Simulation summary

compound & symmetry & system & theory & remark & cell volume per atom [Å³/atom] & experiment \\
\hline
URuGa5 & No. 123 & - & DFT-r2SCAN & not the ground state; doubtful & 18.1 & - \\
TaZrMn4 & No. 216 & - & DFT-HSE06 & doubtful & 17.1 & - \\
Ba17CdCr12S36 & P1 & - & DFT-HSE06 & - & 23.7 & - \\
ordered Mg0.5Cd0.25Zn0.25S & No. 115 & - & DFT-r2SCAN & - & 22.5 & - \\
Ca2YRh4Sb3 & No. 115 & - & DFT-r2SCAN & - & 21.6 & - \\
In2Al2N3As & No. 25 & - & HSE03 & - & 15.3 & - \\
SrCaPb & No. 62 & - & DFT-r2SCAN & - & 35.7 & volume = 35.84 Å³/atom (diffraction) \\
Fe6AlGe & No. 123 & - & DFT-r2SCAN & - & 12.1 & - \\
NaHgCdGaPo4 & No. 82 & - & HSE06+D3 & - & 35.6 & - \\
bilayer strontium ruthenate & No. 139 & - & DFT-r2SCAN & - & 13.1 & volume = 12.96 Å³/atom (diffraction) \\
Li2FeW2O8 & P-1 & - & r²SCAN+U & - & 10.6 & - \\
Pt2InGe & No. 59 & - & DFT-r2SCAN & - & 18.5 & - \\
CaAu2Si & No. 63 & - & DFT-r2SCAN & - & 19.3 & - \\
PbMo2O5(SeO3)2 & No. 2 & - & r²SCAN+rVV10 & - & 14.6 & volume = 14.79 Å³/atom (200 K, diffraction) \\
PF3 & Ama2 & - & r²SCAN+D3(BJ) & - & 16.3 & - \\
NaScSnO4 & No. 26 & - & DFT (LDA) & - & 11.5 & - \\
Sr2MnO3 & No. 71 & - & DFT-PBEsol & - & 14.2 & - \\
Ba3Ca2As4 & No. 12 & - & r²SCAN+rVV10 & - & 32.3 & - \\
Ra6AgS5 & Cmcm & - & r²SCAN+rVV10 & - & 36.2 & - \\
NbSeSH & R3m & 1 + 1 superlattice & HSE06+D3(BJ) & - & 14.7 & - \\
Mn2Ni9Te & No. 123 & - & DFT-r2SCAN & - & 11.8 & - \\
Co6AlSi & P4/mmm & - & DFT-r2SCAN & - & 11.0 & - \\
Au2CdSiS3Te & No. 8 & - & DFT-PBEsol & - & 22.8 & - \\
Sc6YGaO12 & No. 148 & - & HSEsol & - & 11.7 & - \\